First-principles data

Calculations on FePt2Cu (P4/mmm) with PBEsol yield an electron-phonon resistivity at 300 K of 20.0 μΩ·cm. Calculations on CaAu2GaGe (I4mm) (fixed CaRh2GaGe cell) with r2SCAN yield an electron-phonon resistivity at 300 K of 18.9 μΩ·cm. With r2SCAN, we obtain for Ti5CN4 (R-3m) an electron-phonon resistivity at 300 K of 19.0 μΩ·cm. With r2SCAN, we obtain for La3Pd5 (Cmcm) an electron-phonon resistivity at 300 K of 64.5 μΩ·cm. With r2SCAN, we obtain for FeB-type TiSi (Pnma) ((001) biaxial strain, ε = +0.5%) an electron-phonon resistivity at 300 K of 21.4 μΩ·cm. In experiments on unstrained TiSi (Pnma), the resistivity is 60 μΩ cm (300 K). With r2SCAN, we obtain for YCo2Si2 (I4/mmm) an electron-phonon resistivity at 300 K of 12.1 μΩ·cm. With PBEsol + SOC, we obtain for WMo3 (Fm-3m) an electron-phonon resistivity at 300 K of 7.3 μΩ·cm. Calculations on LaScPtSi2 (I-4m2) with PBEsol yield an electron-phonon resistivity at 300 K of 33.5 μΩ·cm. Calculations on LiLaGe2 (Pnma) with r2SCAN yield an electron-phonon resistivity at 300 K of 83.0 μΩ·cm. Calculations on MgNiSi2 (P2_1/m) with r2SCAN yield an electron-phonon resistivity at 300 K of 13.0 μΩ·cm. Calculations on MoAs2 (C2/m) with r2SCAN yield an electron-phonon resistivity at 300 K of 61.0 μΩ·cm. Experimentally, it has a resistivity of 190 μΩ cm (monoclinic, single crystal, 300 K, four-point ac resistivity). With r2SCAN, we obtain for Zr2Nb2Rh (I4/mmm) an electron-phonon resistivity at 300 K of 36.0 μΩ·cm.